Simulation summary

## Ba₃RhSn₃ (C2/m)
DFT (r2SCAN) results
ρ × λ (worst axis): 109 ×10⁻¹⁶ Ω m²

## CsBaF₃ (R3c)
HSE06+BSE results
RI at 589 nm (incl. excitons): 1.578

## LuFeH5 (Cmcm)
DFT (r2SCAN) results
principal component of the electric field gradient at the lutetium site: -8.94 ×10²¹ V/m²
quadrupole asymmetry parameter for lutetium: 0.86
abs(CQ) for Lu: 755 MHz
highest nuclear quadrupole resonance frequency of lutetium: 149 MHz
principal component of the electric field gradient at the iron site: 8.89 ×10²¹ V/m²
quadrupole asymmetry parameter for iron: 0.34

## ZrNi₉Sb₂ (P4/mmm)
DFT (r2SCAN) results
abs(CQ) for Sb: 28.2 MHz
highest nuclear quadrupole resonance frequency of antimony: 8.47 MHz

## Nb₄Rh₄Ga₂BiSb (I4̄)
DFT (PBEsol) results
c13: 133.7 GPa
c33: 245.4 GPa
c44: 72.33 GPa
isotropic Poisson ratio (VRH): 0.330
vL (polycrystal): 5.266 km/s
aggregate shear-wave velocity VS: 2.653 km/s

## GeAsSe (C2/m)
r²SCAN+rVV10 results
hole density-of-states effective mass: 1.3 m_0
effective valence band density of states (300 K): 3.9e+19 cm⁻³
splitting of the top two valence bands: 0.04 eV

## Ba7Ca2Mn3Cr2O20 (C2/m)
r²SCAN+U results
remark: has imaginary modes; without LO-TO splitting
highest optical phonon frequency at Γ: 912 cm^-1

## AgZn₂GaS₄ (I4̄2m)
r²SCAN + spin-orbit coupling results
magnitude of the valence-band spin splitting: 0.00 meV
magnitude of the conduction-band spin splitting: 0.00 meV

## K₃Ac₂NpS₆ (C2/m)
r²SCAN+rVV10 results
principal component of the electric field gradient at the actinium site: 15.7 ×10²¹ V/m²
quadrupole asymmetry parameter for actinium: 0.02

## Ba2Ni2Ge (R-3m)
r²SCAN+rVV10 results
theoretical density: 5.65 g/cc

## Cd8S6TeSe (Pm)
Stillinger-Weber (force field) results
frequency of the lowest Γ-point optical mode (negative values denote imaginary frequencies): 78.59 cm^-1

## C₄H₁₂N₂O₈SeU (C2/m)
r²SCAN+rVV10 shifted to the HSE06 gap results
static refractive index n(0): 1.66
ion-clamped dielectric constant: 2.75
index of refraction at 589 nm: 1.68
long-wavelength refractive-index anisotropy: 0.055
birefringence at 589 nm: 0.067
Abbe number (νd): 37

## NaLa2RuO6 (P21/c), Li substituting for Na, 1 in 4
HISS results
remark: not the ground state
computed widest band gap in the vicinity of the Fermi level: 3.373 eV
computed E_gap (HOMO-LUMO): 3.373 eV
net spin magnetisation per cell: 12 μ_B
maximum site-projected spin moment: 1.919 μ_B

## Pd3Au2Bi (Cmmm)
DFT (r2SCAN) results
4d-projected electron count per Pd site in the occupied bands: 9.4
occupied Pd 4d band center relative to the Fermi level: -2.63 eV
5d-projected electron count per Au site in the occupied bands: 9.7
occupied Au 5d band center relative to the Fermi level: -4.35 eV
6s-projected electron count per Bi site in the occupied bands: 1.8
occupied Bi 6s band center relative to the Fermi level: -11.23 eV

## GdVO4 (I41/a)
r²SCAN and HSE06 results
ion-clamped dielectric constant: 4.40
ionic dielectric constant: 11.4
refr. index: 2.10
linear birefringence: 0.081
below-bandgap Fresnel reflectance: 0.126
clamped-ion polarisability: 9.27 Å³ per formula unit

## barium calcium niobate (P3̄m1), CB electrons
r²SCAN + spin-orbit coupling results
600 K Seebeck coefficient when doped to 1e+18 carriers per cubic centimeter: -720 μV/K
600 K Seebeck coefficient when doped to 1e+19 carriers per cubic centimeter: -523 μV/K
600 K Seebeck coefficient when doped to 1e+20 carriers per cubic centimeter: -331 μV/K
600 K Seebeck coefficient when doped to 1e+21 carriers per cubic centimeter: -153 μV/K

## La2AuScTe5 (Cmc21), Te vacancy, site 4a at 0 0.04 0.62, in the growth that favours it most
r²SCAN+rVV10 with HSE06 band edges results
defect formation energy with EF halfway between the VBM and CBM: 0.97 eV

## CaCu5-type lanthanum pentanickel
r²SCAN+rVV10 results
a-axis length: 4.939 angstrom
c: 3.924 angstrom
lab value: a = 5.013, c = 3.983 Å

## UVO₅ (Pbcm)
r²SCAN+U results
Pugh ratio (K/G): 2.37
longitudinal sound velocity vL: 6.20 km/s
shear-wave speed cs: 3.22 km/s
mean sound velocity vm: 3.60 km/s
Debye temperature (ΘD): 454 K
minimum lattice thermal conductivity κ_min: 1.3 W m⁻¹ K⁻¹

## Nb₆MoSn (Pm3̄)
DFT (r2SCAN) results
real part of the dielectric function at 633 nm: -7.0
imaginary part of the relative permittivity at 633 nm: 30

## Zr2Fe3Ga4 (Fmmm)
DFT (r2SCAN) results
K0: 132 GPa

## CoV₄S₈ (P6₃/mmc)
DFT (r2SCAN) results
atomic volume: 16 Å³ per atom

## RbHg₂GaTe₄ (I222), in the RbHg₂InTe₄ lattice
evGW@r²SCAN results
computed smallest direct gap: 2.557 eV

## Rb₄MnF₆ (R3̄c)
r²SCAN+U results
⟨V_Bader⟩(Rb): 25.6 Å^3
⟨V_Bader⟩(Mn): 9.8 Å^3
⟨V_Bader⟩(F): 16.4 Å^3

## C15 LuFe2 (Fd-3m)
DFT (r2SCAN) results
lutetium site moment: -0.47 μ_B
iron site moment: 2.51 μ_B
lab value: ordered moment 1.67 μB (for Fe, polarized neutron scattering)

## Cr(O₂)F₄ (P1̄)
r²SCAN+rVV10 results
elastic constant C44: 3.5 GPa
elastic constant C55: 3.3 GPa
elastic constant C66: 8.3 GPa
elastic constant C14: 0.8 GPa
elastic constant C15: -0.3 GPa
elastic constant C16: 0.2 GPa

## AgAuSe₄ (P2/c), T/K = 300
DFT (r2SCAN) results
median speed of the phonons responsible for heat conduction along the hardest heat-flow direction: 1.0 km/s
τ_median of heat carriers along the axis of smallest κ: 23 ps

## interfacial C_P in TiN(001)/InP(001), 1.43×10¹⁴ atoms/cm²
DFT (r2SCAN) results
remark: the reference site may not be converged; an idealized interface; this method failed its lab check on Si and Ge
interface segregation energy with respect to a bulk-like site in InP: -0.78 eV

## Rb₃Cu₂PdF₉ (P3̄m1)
DFT (r2SCAN) results
magnetic moment per atom: 0.0 μB/atom

## orthorhombic perovskite ScVO₃
r²SCAN+U results
abs(CQ) for V: 7.09 MHz
highest nuclear quadrupole resonance frequency of vanadium: 1.50 MHz

## Zr/In₂AsP(001) stack
r²SCAN with HSE06 band edges results
remark: this method failed a lab check: a barrier's change between two contacts on one III–V crystal; this method failed a lab check: a barrier's change between two nitrides or other such compounds on Si or Ge
n-type Schottky barrier: -0.17 eV
p-type Schottky barrier: 0.92 eV

## V₈Ga₂C₃N₃ (P3̄m1)
DFT (r2SCAN) results
nearest-neighbour bond length d(V–C): 1.98 angstrom
nearest-neighbour bond length d(V–N): 2.01 angstrom
nearest-neighbour bond length d(V–Ga): 2.70 angstrom